Simulation summary

Experiment gives FeGaO3 (orthorhombic Pc2_1n, Pna21) a saturation moment per atom of 0.09 μB (ceramic, 5 K, vibrating sample magnetometry). gallium ferrite (Cm, no. 8) was studied in r2SCAN meta-GGA, where its net magnetization equals 0.00 μ_B/atom.

NaGaBr2Cl2 (Fmm2, no. 42) was studied in r2SCAN meta-GGA, where its ion-clamped dielectric constant (r²SCAN) equals 2.82.